r2SCAN run on LaCoRuSi2 (space group I-4m2, no. 119) finished: formation energy = -0.79 eV/atom
HSE06 run on Ag8Ni (space group I4/mmm) finished: formation energy = 0.10 eV/atom
PBEsol run on cubic Sc2O3 (space group Ia-3) finished: formation energy = -3.64 eV/atom; vs measured: formation enthalpy -1908 kJ/mol, or -3.9557 eV/atom
r2SCAN run on ordered Mg0.5Zn0.5O (space group Pna2_1, no. 33) finished: formation energy = -2.25 eV/atom
r2SCAN run on Pd4Au5 (space group I4/mmm, no. 139) finished: formation energy = -0.10 eV/atom
r2SCAN+rVV10 run on C8H3Br2NO2 (space group P-1, no. 2) finished: formation energy = -0.19 eV/atom
PET-OMat-S (machine-learned potential) run on PTeS2 (space group P1) finished: formation energy = -0.06 eV/atom
RPA@r2SCAN run on Sc2CI2 (space group P-3m1, no. 164) finished: formation energy = -1.20 eV/atom
r2SCAN run on Ba24Zr5ReO36 (space group P-3, no. 147) finished: formation energy = -3.01 eV/atom
r2SCAN+rVV10 run on C14H10N2O5 (space group P21) finished: formation energy = -0.23 eV/atom
r2SCAN run on Ba5Os2O9Br2 (space group P6_3/mmc, no. 194) finished: formation energy = -2.36 eV/atom
SevenNet-0 (machine-learned potential) run on PuOI (space group P4/nmm) (remark: doubtful: it includes the strain energy of another functional's geometry) finished: formation energy = -2.39 eV/atom
r2SCAN run on Ca3YPt4 (space group Pm, no. 6) finished: formation energy = -1.07 eV/atom
r2SCAN+rVV10 run on NF3 (space group I-43m, no. 217) finished: formation energy = -0.56 eV/atom
r2SCAN run on Ti3Cu2Ga3 (space group P-62m, no. 189) finished: formation energy = -0.33 eV/atom
PET-OMat-S (machine-learned potential) run on Co3Ga2Ge2 (space group Immm, no. 71) finished: formation energy = -0.20 eV/atom
r2SCAN run on CaGa2As2 (space group R-3m, no. 166) finished: formation energy = -0.78 eV/atom
r2SCAN run on Fe3Rh3Pt2 (space group P4/mmm, no. 123) finished: formation energy = -0.19 eV/atom
r2SCAN run on LaDyTi2O5S2 (space group C2/m) finished: formation energy = -3.20 eV/atom
r2SCAN run on Y3C5 (space group P4/mmm, no. 123) finished: formation energy = -0.36 eV/atom
RPA@r2SCAN run on zinc-blende BeSe finished: formation energy = -1.04 eV/atom
HSE06+D3 run on CeRhAs (space group Pnma) finished: formation energy = -1.38 eV/atom
HSE06+D3 run on D023 HfAl3 (space group I4/mmm) finished: formation energy = -0.48 eV/atom; vs measured: formation enthalpy -148 kJ/mol (at 300 K, by direct drop calorimetry)
r2SCAN+rVV10 run on Tl3LaBr6 (space group P2_1/c, no. 14) finished: formation energy = -1.46 eV/atom
AM05 run on SrAg5 (space group F-43m) (remark: doubtful: it includes the strain energy of another functional's geometry) finished: formation energy = -0.13 eV/atom
optB86b-vdW run on A15 V3Ir finished: formation energy = -0.50 eV/atom
rVV10 run on H2Mg2O3 (space group P-3m1, no. 164) finished: formation energy = -2.14 eV/atom
HSEsol run on Mg26SnSe27 (space group F-43m, no. 216) finished: formation energy = -1.35 eV/atom
RPBE run on ScCl3 (space group R-3, no. 148) finished: formation energy = -2.11 eV/atom; vs measured: formation enthalpy -944.8 kJ/mol, or -2.448 eV/atom (298.15 K)
r2SCAN run on CoTeS (space group P3m1, no. 156), two-dimensional (2D) nanosheet, 1L nanosheet (remark: doubtful: it includes the strain energy of another functional's geometry) finished: formation energy = -0.19 eV/atom
r2SCAN run on CsSrI3 (space group Pnma) finished: formation energy = -1.92 eV/atom
r2SCAN run on Al3.75Ru0.25C3 (space group R-3m), random alloy finished: formation energy = -0.10 eV/atom